Experimental results

compound & method & cell volume V \\
\hline
C6H8O3N2 (Fdd2, 304 atoms per cell, 293 K, diffraction) & experiment & 2975 Å³, or 9.78 Å³ per atom \\
TlSbSe2 (Cmmm, 8 atoms per cell, diffraction) & experiment & 225.7 Å³, or 28.21 Å³ per atom \\
FeF3 (D0_12, R-3c, hexagonal axes, 24 atoms per cell) & experiment & 315 Å³, or 13.13 Å³ per atom \\
CeSc3B4O12 (R32, hexagonal axes, 60 atoms per cell, diffraction) & experiment & 661.5 Å³, or 11.03 Å³ per atom \\
H4C5N2O2 (Pnma, 52 atoms per cell, 150 K, diffraction) & experiment & 525.2 Å³, or 10.10 Å³ per atom \\
NbN (B1 (rock-salt), Fm-3m, 8 atoms per cell) & experiment & 84.03 Å³, or 10.50 Å³ per atom \\
KYbH8C4O12 (I41/a, 104 atoms per cell, 293 K, diffraction) & experiment & 1148 Å³, or 11.04 Å³ per atom \\
Cs2AsH5O6 (P21/c, 56 atoms per cell, 100 K, diffraction) & experiment & 794.2 Å³, or 14.18 Å³ per atom \\
ScAgSn (P-62m, 9 atoms per cell, 293 K, diffraction) & experiment & 188.5 Å³, or 20.94 Å³ per atom \\
Cd(GaO2)2 (Fd-3m, Z = 8, diffraction) & experiment & 636.3 Å³, or 11.36 Å³ per atom \\
KC3O4N5 (P21/c, Z = 4, 170 K, diffraction) & experiment & 657.2 Å³, or 12.64 Å³ per atom \\
Se (trigonal A8, P3121, 3 atoms per cell, 298 K) & experiment & 81.79 Å³, or 27.26 Å³ per atom \\